Simulation summary

crystal  symmetry  system  method  remark  calculated band gap [eV]  experiment
C2H6N4S  P-1  -  HSE06  -  5.61  -
CuNiPtSc  #47  -  HSE06  -  0.00  -
Mn3Cr2Ge3O12  Ia-3d  -  HSE06  -  3.65  -
CuO₃Si  #83  -  r²SCAN+U+rVV10  -  2.45  CuO3Si (dehydrated dioptase, R-3): band gap 3.52 eV (powder, 300 K, UV-VIS reflectance)
RbEu2F8  C2/m  -  HSE06  -  0.00  -
ordered Mg₀.₅Zn₀.₅O  #187  +0.8% uniaxial strain along [1-100]  HSE06  -  2.94  Mg0.5Zn0.5O (alloy): band gap 4.5 eV (film, metastable solid solution)
(101̄0)-oriented Ni₃Pd surface  #166  5.9 Å film  HSE06  -  0.00  -
CuLiSiTe₄Tl₂  #8  -  HSE06 with spin-orbit coupling  -  0.87  -
LaPtSb  #216  -  GW (G0W0 from PBE)  -  0.79  -
MgAs2  I4122  -  r2SCAN  -  1.18  -
Hf3Ni6Zn2Ga  Immm  -  HSEsol  -  0.00  -
C₁₃H₁₄N₂O₆S  #2  -  HSE06  -  4.35  -
AlAsGa₂P₂  #156  +3.6% biaxial strain in the (0001) plane, other dimensions held  HSE06  -  1.69  -
GeO₈Si₂Ti  #71  +1.6% biaxial strain in the (001) plane  optB88-vdW  -  1.49  -
BeTe₃Zn₂  #144  -  HSE06  -  2.83  -
O₄PtRb₄  #12  -  HSE06  -  1.49  -
C₂SiTi  #115  +1.6% uniaxial strain along [100]  WC  -  0.44  -
Rb₂B₁₀O₁₄(OH)₄·H₂O  #2  -  HSE06  -  7.72  -
CoCuMgZn  #47  on the lattice of MgRhCuZn  LDA  -  0.00  -
Ba₂S₂Te₂Zr  #139  -3% uniaxial strain along [001]  LAK  -  0.36  -
Mg6STe3Se2  C2/m  -  LDA  -  0.92  -
Co₂Ge₄MnRuSc₂  #21  -  PBEsol+DMFT  not the ground state  0.00  -
P₆Sr  #70  -  HSE06  -  0.00  -
Ba₂LaNb₅O₁₅  #127  -  HSE06  -  0.00  -